Crystal; Symmetry; Functional; Remark; E_f [eV atom⁻¹]; lab value
BaS; P63/mmc; r2SCAN; -; -2.4; BaS (Fm-3m): formation enthalpy = -459 kJ/mol (298 K, thermochemical tables)
Hg2AsF3; R-3m; r²SCAN+rVV10; -; -1.4; -
orthorhombic As1 P1 S1 Sn1; Pmn2₁, No. 31; r²SCAN+rVV10; -; -0.2; -
Ga2AlS3Cl3; P1; PBE; -; -1.0; -
Al3N2P; P3m1; PET-MAD-S 1.6 (machine-learned potential); -; -1.0; -
Be3As2; Pn-3m; r²SCAN+rVV10; -; 0.0; -
hexagonal Li1 Pd3 Sn2; P6/mmm, No. 191; r2SCAN; -; -0.5; -
chalcopyrite zinc silicon diphosphide; I4̄2d, No. 122; r2SCAN; -; -0.4; formation enthalpy = -123.9 kJ/mol, or -0.321 eV/atom
tetragonal Bi2 Br1 Li1 Sr1; P4/nmm, No. 129; r²SCAN+rVV10; -; -1.1; -
LiPdHg2Bi2; F222; PBE; -; -0.2; -
orthorhombic B4 Ir1 Os3; Pmm2, No. 25; r2SCAN; -; -0.2; -
rhombohedral Al1 Ga3 P5 Tl1; R3m, No. 160; SCAN; doubtful: it includes the strain energy of another functional's geometry; -0.4; -
NaCl-type cerium monoarsenide; -; r2SCAN; -; -1.8; formation enthalpy = -68.9 kcal/mol (NaCl structure)
rhombohedral Be1 F6 Ni1; R3̄, No. 148; r2SCAN; -; -2.2; -
hexagonal Bi1 Ca1 Cs1; P6̄2m, No. 189; HSEsol; -; -0.6; -
Sr2(BH4)I3; P3m1; r2SCAN; -; -1.1; -
orthorhombic Au1 Cl3 K1 Rb3; Amm2, No. 38; r²SCAN+rVV10; -; -1.7; -
cubic Ru4 Sc3 Ti1; Im3̄m, No. 229; PET-OMAD-S (machine-learned potential); -; -0.6; -
tetragonal strontium selenogallate; P4/nbm, No. 125; r2SCAN; -; -1.2; -
tetragonal Cs1 Ir2 Si2; I4/mmm, No. 139; r²SCAN+rVV10; -; -0.5; -
monoclinic F2 I1 Sb1; Cm, No. 8; rev-vdW-DF2; -; -1.6; -
trigonal Cu1 Ga3 Pt1; P3m1, No. 156; r²SCAN+rVV10; -; -0.4; -
ScPdB; F-43m; r2SCAN; -; -0.3; -
beta-MoB; Cmcm; r2SCAN; -; -0.5; MoB (phase not stated): formation enthalpy = -21 kcal/mol (298 K)
rhombohedral Mg1 O6 Zn5; R3, No. 146; PBEsol; -; -1.7; -
InGa2Al3As4P2; P1; PW91; doubtful: it includes the strain energy of another functional's geometry; -0.4; -
rhombohedral O9 Po3 Te1; R3̄, No. 148; r²SCAN+rVV10; -; -1.1; -
trigonal Ba1 Mg1 Na2 O8 V2; P3̄m1, No. 164; PBE0; -; -2.7; -
tetragonal B2 Fe3; P4/mbm, No. 127; r2SCAN; -; -0.3; -
defect chalcopyrite CdAl2S4; I-4; r2SCAN; -; -1.2; -
triclinic Na1 O8 V1 W2; P1, No. 1; r²SCAN+U; -; -2.2; -
Ba3NiFe2O9; P63/mmc; r2SCAN; -; -2.1; -